Task: estimate the r2SCAN+U result for CsPu2F8 (cesium plutonium fluoride) [#12].
Answer: average volume per atom 16 Å³/atom

Task: estimate the PBEsol result for intermetallic La3Ni4Ga2 [#12] (-1.6% biaxial strain in the (100) plane).
Answer: average volume per atom 19 Å³/atom
Experimentally, unstrained La3Ni4Ga2 (C2/m) has a volume of 19.89 Å³/atom (diffraction).

Task: estimate the r²SCAN result for intermetallic CoNi3 [#187].
Answer: average volume per atom 11 Å³/atom

Task: estimate the r²SCAN result for ordered PbSnSeS0.5Te0.5 [#8].
Answer: average volume per atom 29 Å³/atom

Q: What does r²SCAN give for intermetallic Ni6CuZn [#187]?
A: The average volume per atom is 11 Å³/atom.

Task: estimate the r²SCAN result for Sr2NbSnO6 (strontium niobium tin oxide) [#87].
Answer: average volume per atom 14 Å³/atom

Q: What does r2SCAN+rVV10 give for Tl2NbBr6 (thallium niobium bromide) [#14]?
A: The average volume per atom is 31 Å³/atom.

Task: estimate the SevenNet-l3i5 (machine-learned potential) result for TmNiGe (thulium nickel germanide) [#194].
Answer: average volume per atom 18 Å³/atom

Task: estimate the MS0 result for MoMgSrCaO6 [#216].
Answer: average volume per atom 12 Å³/atom

Task: estimate the r²SCAN result for intermetallic Ag3In2 [#164].
Answer: average volume per atom 21 Å³/atom

Q: What does r2SCAN+U give for AgCoPdO4 (silver cobalt palladium oxide) [#74]?
A: The average volume per atom is 11 Å³/atom.

Task: estimate the r²SCAN result for Co6Pd2C (cobalt palladium carbide) [#123].
Answer: average volume per atom 12 Å³/atom

Q: What does PBEsol give for ordered Sc2In0.5Al0.5 [#38]?
A: The average volume per atom is 22 Å³/atom.

Q: What does r²SCAN give for intermetallic ZnPd2Ag [#225]?
A: The average volume per atom is 15 Å³/atom.

Task: estimate the r2SCAN+rVV10 result for CdBiSb (cadmium bismuth antimonide) [#5].
Answer: average volume per atom 31 Å³/atom

Task: estimate the SG4 result for ZrTa5B6 (zirconium tantalum boride) [#12] (-2% biaxial strain in the (001) plane).
Answer: average volume per atom 12 Å³/atom